First-principles data

Task: estimate the DFT (PBEsol) result for Eu2Ge6PdPt (space group Amm2).
Answer: bulk modulus 93 GPa

Task: estimate the r2SCAN+rVV10 result for O48PtRu11 (space group C2).
Answer: bulk modulus 17 GPa

Q: What does r2SCAN+rVV10 give for La2OBr2 (space group P-3m1)?
A: The bulk modulus is 36 GPa.

Task: estimate the r2SCAN meta-GGA result for LT-dimagnesium nickel tetrahydride.
Answer: bulk modulus 58 GPa

Q: What does r2SCAN meta-GGA give for In5LaPd (space group P4/mmm)?
A: The bulk modulus is 66 GPa.

Q: What does DFT (PBEsol) give for CdGa2S2Se2 (space group P1) (on the lattice of MnGa2S2Se2)?
A: The bulk modulus is 48 GPa.

Q: What does r2SCAN+rVV10 give for AgBiSe4Sn (space group Imma)?
A: The bulk modulus is 56 GPa.

Q: What does r2SCAN meta-GGA give for ordered Hf0.5Ti0.5O2 (space group I4_1md)?
A: The bulk modulus is 228 GPa.
Experimentally, Hf0.5Ti0.5O2 (columbite-type (alpha-PbO2), disordered cations, Pbcn) has a bulk modulus of 147 GPa (ceramic, 300 K, high-pressure x-ray diffraction).

Task: estimate the DFT (PBEsol) result for CN3TiV3 (space group Pm-3m).
Answer: bulk modulus 329 GPa

Q: What does r2SCAN meta-GGA give for AsCd2P3Si2 (space group C2)?
A: The bulk modulus is 79 GPa.

Task: estimate the r2SCAN meta-GGA result for WNiRh (space group Imm2).
Answer: bulk modulus 293 GPa

Task: estimate the r2SCAN meta-GGA result for BaCuSn (space group C2/m).
Answer: bulk modulus 37 GPa

Q: What does r2SCAN meta-GGA give for CoSiO4 (space group I-4)?
A: The bulk modulus is 13 GPa.

Q: What does MS2 give for gray As (space group R-3m)?
A: The bulk modulus is 50 GPa.
When it is measured, the bulk modulus is 59 GPa.

Q: What does r2SCAN meta-GGA give for Ga6LaSc (space group P4/mmm)?
A: The bulk modulus is 71 GPa.

Q: What does r2SCAN meta-GGA give for ordered Ta1.8Nb0.2O5 (space group I-4)?
A: The bulk modulus is 183 GPa.

Task: estimate the r2SCAN meta-GGA result for Y2Zn2Te (space group P-6m2).
Answer: bulk modulus 68 GPa

Q: What does r2SCAN meta-GGA give for AlCoGe (space group Pnma)?
A: The bulk modulus is 136 GPa.

Task: estimate the r2SCAN meta-GGA result for CaIr2Si2 (space group I4/mmm).
Answer: bulk modulus 152 GPa

Q: What does r2SCAN meta-GGA give for Ga2NiZn (space group Cmcm)?
A: The bulk modulus is 106 GPa.

Q: What does r2SCAN meta-GGA give for Sr4IrAu (space group P4/mmm)?
A: The bulk modulus is 35 GPa.

Task: estimate the r2SCAN+rVV10 result for Cu2MgSiTe4 (space group I-42m).
Answer: bulk modulus 55 GPa

Task: estimate the r2SCAN+rVV10 result for C4H7ONICl (space group P-1).
Answer: bulk modulus 12 GPa

Task: estimate the r2SCAN meta-GGA result for AuO8P2Ru (space group P-1).
Answer: bulk modulus 66 GPa

Task: estimate the r2SCAN meta-GGA result for AlCo6Ge (space group P4/mmm).
Answer: bulk modulus 161 GPa

Task: estimate the r2SCAN meta-GGA result for Co4Ge2MnV (space group R-3m).
Answer: bulk modulus 209 GPa

Q: What does r2SCAN meta-GGA give for Ti12PtAl3 (space group P4/mmm)?
A: The bulk modulus is 116 GPa.

Task: estimate the r2SCAN meta-GGA result for Cu4Mg2ScTi (space group P4/mmm).
Answer: bulk modulus 98 GPa

Q: What does r2SCAN meta-GGA give for α-lead(II) orthovanadate?
A: The bulk modulus is 38 GPa.

Q: What does r2SCAN meta-GGA give for Ir3Si2Sr (space group Imma)?
A: The bulk modulus is 186 GPa.

Q: What does r2SCAN+rVV10 give for Ba2S2SiTe2 (space group P2_1/m)?
A: The bulk modulus is 32 GPa.

Task: estimate the r2SCAN meta-GGA result for CoGdSi3 (space group I4mm).
Answer: bulk modulus 130 GPa